Calculated properties

Formula & Symmetry & measured & Method & Bulk modulus B$_{0}$ [GPa] \\
\hline
cubic AlV$_{2}$O$_{4}$ & - & - & r2SCAN & 217 \\
geikielite (magnesium titanate) & - & bulk modulus = 161 GPa (single crystal, high-pressure single-crystal X-ray diffraction) & PBEsol & 172 \\
rhombohedral LiPbNO & R3m & - & PET-OMat-S (machine-learned potential) & 64 \\
trigonal Mg$_{2}$HfN$_{2}$ & P-3m1 & - & r2SCAN+rVV10 & 126 \\
orthorhombic zirconium pentatelluride & Cmcm & - & r2SCAN+rVV10 & 25 \\
triclinic MnSc$_{2}$S$_{2}$Se$_{2}$ & P1 & - & PBEsol & 25 \\
monoclinic SrLaAgS$_{3}$ & C2/m & - & r2SCAN+rVV10 & 59 \\
tetragonal Mg$_{2}$Pt$_{9}$In & P4/mmm & - & r2SCAN & 211 \\
hexagonal La$_{5}$ZnPb$_{3}$ & P6$_{3}$/mcm & - & r2SCAN & 48 \\
orthorhombic BeB$_{2}$C$_{2}$ & Pmmn & - & r2SCAN+rVV10 & 204 \\
ZrSc3Fe2Pd2 & I4mm & - & PBEsol & 137 \\
tetragonal YMg$_{2}$Ge$_{2}$ & I4/mmm & - & r2SCAN & 68 \\